First-principles data

HSE06 predicts that AcGaO3 (space group R-3c) has a theoretical smallest direct gap of 5.03 eV and a density of 9.35 g cm⁻³. HSE06 gives FeHNa2O3 (space group Cc) a theoretical smallest direct gap of 4.50 eV. r2SCAN gives LiNaO6Ta2 (space group Immm) a theoretical smallest direct gap of 3.39 eV. HSE06 gives CsCu3O2 (space group P-3m1) a theoretical smallest direct gap of 2.93 eV. r2SCAN gives calcium fluoride (CaF2) (space group Pnma) a theoretical smallest direct gap of 8.73 eV. As measured, CaF2 (Fm-3m) has a smallest direct gap of 12.1 eV (far-UV reflectance). HSE06 predicts that Ag2CsNaTe2 (space group P-3m1) has a theoretical smallest direct gap of 1.48 eV. HSE06 predicts that type-a potassium copper fluoride has a theoretical smallest direct gap of 4.41 eV. HSE06 gives AuCuH6Na2 (space group I4/mmm) a theoretical smallest direct gap of 0.40 eV.